Simulation summary

In experiments on ZnSb (Pbca), the longitudinal speed of sound is 4.088 km/s (polycrystal, 295 K, ultrasonic pulse-echo), the transverse speed of sound is 2.25 km/s (at room temperature, from ultrasonic elastic constants) and the Debye temperature is 248 K (orthorhombic ZnSb, single crystal, calorimetric, heat capacity). At the OFR2 level, CdSb-type ZnSb shows a longitudinal speed of sound of 3.98 km/s, a transverse speed of sound of 2.31 km/s and a Debye temperature of 264 K.

In experiments on Co (P63/mmc), the longitudinal speed of sound is 5.88 km/s (293 K), the transverse speed of sound is 3.1 km/s (293 K) and the Debye temperature is 445 K (compiled low-temperature limit). According to PBEsol, hcp Co has a longitudinal speed of sound of 6.59 km/s, a transverse speed of sound of 3.60 km/s and a Debye temperature of 546 K.